hexagonal LaRh₆P₄ in P6̄m2 was studied in r2SCAN, where its formation energy per atom equals -0.94 eV/atom.
rhombohedral Cu₁₃Mg₆Co₃InSb₃O₂₆ in R3 was studied in r²SCAN+U, where its formation energy per atom equals -1.53 eV/atom.
Within r2SCAN, trigonal CsTh₂As₂P in P3̄m1 is found to have a formation energy per atom of -1.33 eV/atom.
Within PBEsol, monoclinic Ge₄Si in C2/m is found to have a formation energy per atom of 0.01 eV/atom.
Ba3Ag2Sn7 in Cmmm was studied in r2SCAN, where its formation energy per atom equals -0.45 eV/atom.
monoclinic BaLaF₅ in C2/c was studied in r2SCAN, where its formation energy per atom equals -4.35 eV/atom.
Within r2SCAN, monoclinic Li₈AuCd₃ in Cm is found to have a formation energy per atom of -0.26 eV/atom.
Within r²SCAN+rVV10, Cs2CrTiS4 in Fddd is found to have a formation energy per atom of -1.42 eV/atom.
Within r2SCAN, LuScV2O8 in I-4 is found to have a formation energy per atom of -3.17 eV/atom.
tetragonal Pd₅BiSe in P4/mmm was studied in r2SCAN, where its formation energy per atom equals -0.22 eV/atom.
Within PBEsol, AcCuSb2 in I4/mmm is found to have a formation energy per atom of -0.70 eV/atom.
When Al(OH)3 (phase not stated) is measured, the formation enthalpy is -1276 kJ/mol (298 K). orthorhombic Al(OH)₃ (ATH) in P2₁2₁2₁ was studied in r2SCAN, where its formation energy per atom equals -1.88 eV/atom.
Within HSE06, hexagonal Zn₃InAl in P6₃mc (remark: doubtful: it includes the strain energy of another functional's geometry) is found to have a formation energy per atom of 0.11 eV/atom.
Within r²SCAN+rVV10, triclinic ZnHPO₄·H₂O in P1̄ is found to have a formation energy per atom of -1.72 eV/atom.
Within r2SCAN, monoclinic Hg₂Mg₂Zn₂SSe₅ in Cm is found to have a formation energy per atom of -0.84 eV/atom.
Within WC, trigonal La₂LuO₃ in P3̄m1 is found to have a formation energy per atom of -2.93 eV/atom.
Within r²SCAN+rVV10, C20H20AgF6N4Sb in I-4 is found to have a formation energy per atom of -0.36 eV/atom.
Mn2CrSbS6 in P-1 was studied in r²SCAN+rVV10, where its formation energy per atom equals -0.71 eV/atom.
Within r²SCAN+rVV10, monoclinic C₁₀H₁₄CuO₄ in P2₁/c is found to have a formation energy per atom of -0.34 eV/atom.
Within r²SCAN+SOC, CsKRbIrH6 in F-43m is found to have a formation energy per atom of -0.43 eV/atom.
rhombohedral SmFe₃(BO₃)₄ (samarium iron borate) in R32 was studied in r²SCAN+U, where its formation energy per atom equals -2.50 eV/atom.
Within LDA, monoclinic Sn₂Bi₂S₅ in Cm is found to have a formation energy per atom of -0.39 eV/atom.
Experimentally, CuAsS (Pnma) has a formation enthalpy of -64.11 kJ/mol (298 K, EMF with Cu+ solid electrolyte). lautite (CuAsS) was studied in PBEsol, where its formation energy per atom equals -0.19 eV/atom.
Within r²SCAN+rVV10, monoclinic K₂Ac₂US₆ in C2/m is found to have a formation energy per atom of -2.04 eV/atom.
orthorhombic Li₂Sr₂Sn₃ in Cmcm was studied in r2SCAN, where its formation energy per atom equals -0.61 eV/atom.
Within r2SCAN, hexagonal LaPdPtIn in P6₃mc is found to have a formation energy per atom of -0.96 eV/atom.
When USi2 (I41/amd) is measured, the formation enthalpy is -131 kJ/mol (direct-reaction calorimetry). α-uranium disilicide was studied in r2SCAN, where its formation energy per atom equals -0.42 eV/atom.
Within r²SCANh, cubic Lu₂Ge₃O₉ in P2₁3 is found to have a formation energy per atom of -2.56 eV/atom.
Within r2SCAN, monoclinic CdAl₄Sb₃AsSe in Pm (remark: doubtful: it includes the strain energy of another functional's geometry) is found to have a formation energy per atom of -0.42 eV/atom.
tetragonal MgZrPd₂Sb₂ in I4̄2d was studied in r2SCAN, where its formation energy per atom equals -0.83 eV/atom.
Within PBEsol, tetragonal HfTa₂N in P4/nmm is found to have a formation energy per atom of -0.90 eV/atom.
Within r²SCAN+U, monoclinic KCu₄F₈ in C2/m is found to have a formation energy per atom of -1.91 eV/atom.